{"formula": "triclinic CoC₈O₄F₄·4H₂O", "sg": "P1̄", "case": "(11̄0) surface plane, H termination above OH, half a plane of O, H and F, from the bulk band edges", "xc": "hybrid DFT (HSE06)", "surface EA [eV]": 2.89}
{"formula": "hexagonal Nb₄AuInC₂", "sg": "P6̄m2", "xc": "DFT (r2SCAN)", "ε′(633 nm)": -0.91, "ε_2 at 633 nm": 22}
{"formula": "C5HN7", "sg": "P21/c", "xc": "r2SCAN+rVV10", "shortest H–N bond length [Å]": 1.03, "minimum N–N interatomic distance [Å]": 1.12, "shortest C–N bond length [Å]": 1.15}
{"formula": "trigonal Mg₃Au₂", "sg": "P3̄m1", "xc": "DFT (r2SCAN)", "unscreened intraband plasma energy [eV]": 6.51, "smallest eigenvalue of the unscreened plasma frequency tensor [eV]": 5.99, "lowest-energy plasmon [eV]": 8.80, "−Re(ε)/Im(ε) at a wavelength of 633 nm": 0.24, "solar energy absorption of an opaque layer [%]": 31, "VLT (10 nm film) [%]": 21}
{"formula": "Ag(111)/KAgO(110) interface, fit 2", "xc": "r2SCAN+rVV10", "remark": "this method failed a lab check: work of separation", "separation work [J m-2]": 0.616}
{"formula": "MgSe0.5Te0.5/ZnTe on ZnTe(001)", "xc": "HSE06 with spin–orbit coupling", "barrier height for electrons going from MgSe₀.₅Te₀.₅ to ZnTe [eV]": 0.064, "barrier height for holes going from MgSe₀.₅Te₀.₅ to ZnTe [eV]": -0.928, "calculated band gap of MgSe₀.₅Te₀.₅ [eV]": 2.853, "calculated band gap of ZnTe [eV]": 1.989}
{"formula": "orthorhombic Ca₃SiO", "sg": "Imma", "case": "B_Si center", "xc": "hybrid DFT (HSE06)", "(0/-) level relative to the valence band maximum [eV]": 0.11, "(0/-) level's depth below the conduction band minimum [eV]": 0.48}
{"formula": "monoclinic Sc₅InN₆", "sg": "P2/m", "xc": "hybrid DFT (HSE06)", "mean bond length at the Sc site for 6-fold coordination [Å]": 2.249}
{"formula": "cubic Ag₃Ga", "sg": "Pm3̄m", "xc": "PET-OMAD-S (machine-learned potential)", "remark": "without LO-TO splitting", "highest optical phonon frequency at Γ [cm⁻¹]": 172}
{"formula": "triclinic Cu₆Zn₇Al₄Se₈S₈", "sg": "P1", "case": "(010) surface plane", "xc": "DFT (r2SCAN)", "γ_surf [J m-2]": 0.49}
{"formula": "NiRuS4", "sg": "P21/c", "case": "(010) surface", "xc": "DFT (r2SCAN)", "adsorption energy of the undissociated CH₄ molecule with the r²SCAN meta-GGA [eV]": -0.17}
{"formula": "orthorhombic Sr₂YNi₂AlO₇", "sg": "Ima2", "xc": "r2SCAN+U", "atomic volume [A^3/atom]": 12.8}
{"formula": "NaEuAlH6", "sg": "F-43m", "xc": "r2SCAN with spin–orbit coupling", "m_L(Eu) with spins along the a direction [Bohr magnetons]": -0.028}
{"formula": "TiC(100)/In₅Cl₉(011̄2) interface", "xc": "r2SCAN+rVV10", "shortest film–substrate distance [Å]": 2.63, "interface dipole [eV]": -0.32}
{"formula": "orthorhombic Sr₂PtGe₃", "sg": "Fmmm", "xc": "DFT (r2SCAN)", "ħω_p [eV]": 3.03, "v_F,rms [×10⁵ m/s]": 5.03, "ρ·λ [×10⁻¹⁶ Ω m²]": 28.2, "minimum plasma energy ħω_p [eV]": 1.87, "largest principal plasma frequency [eV]": 3.64, "ρ × λ (best axis) [×10⁻¹⁶ Ω m²]": 20.1}
{"formula": "tetragonal FeSb₂O₆", "sg": "P4₂/mnm", "xc": "r2SCAN+U", "net magnetization [μB per atom]": 0.00}
{"formula": "orthorhombic K₂CaSi₄", "sg": "Pmmn", "xc": "hybrid DFT (HSE06)", "net magnetization [μB per atom]": 0.00}
{"formula": "Ta7Pd6", "sg": "R-3m", "case": "on the lattice of Ta7Ni6", "xc": "DFT (PBEsol)", "DOS within ~0.4 eV of E_F [states/eV per atom]": 0.738, "VRH shear modulus G [GPa]": 155.4, "E_VRH [GPa]": 415.4, "elastic modulus C11 [GPa]": 706.3, "elastic modulus C12 [GPa]": 304.5, "elastic modulus C13 [GPa]": 288.9}
{"formula": "trigonal Li₂SrCaSb₂", "sg": "P3̄m1", "xc": "r2SCAN+rVV10", "electron mass m* in the basal (ab) plane [m0]": 0.32, "electron effective mass along c [m0]": 0.91}
{"formula": "cubic MnFeNiGa", "sg": "F4̄3m", "case": "(110) surface plane, 6.0-Å-thick slab", "xc": "HISS", "net magnetization [μB per atom]": 1.76}
{"formula": "MoP(101̄0)/α-W(110) interface, fit 2", "xc": "r2SCAN+rVV10", "separation work [J m-2]": 4.82, "shortest film–substrate distance [Å]": 2.40, "work function of MoP minus that of W [eV]": 0.423}
{"formula": "triclinic ZnGa₂Te₂S₂", "sg": "P1", "xc": "r2SCAN+rVV10 and r2SCAN", "remark": "signs depend on the cell's orientation", "e21 coefficient [C/m2]": -0.01, "e22 coefficient [C/m2]": 0.03, "e23 coefficient [C/m2]": 0.01, "e24 coefficient [C/m2]": -0.03, "e25 coefficient [C/m2]": -0.07, "e26 coefficient [C/m2]": 0.04}
{"formula": "3R-tantalum diselenide", "sg": "R3m", "observed": "band gap = 0 eV (a metal, no gap)", "xc": "HSE06+D3(BJ)", "calculated energy gap [eV]": 0.00}
{"formula": "triclinic V₂O₃F₃", "sg": "P1", "xc": "r2SCAN+U shifted to the HSE06 gap", "optical absorption edge at 1 μm⁻¹ (direct transitions only) [eV]": 2.97, "calculated absorption onset relative to the band gap [eV]": 0.02, "optical absorption edge at 10 μm⁻¹ (direct transitions only) [eV]": 3.06, "direct optical absorption coefficient α at λ = 589 nm [per μm]": 0.00, "ideal PCE at 0.5 μm absorber thickness (direct transitions only) [%]": 4.9}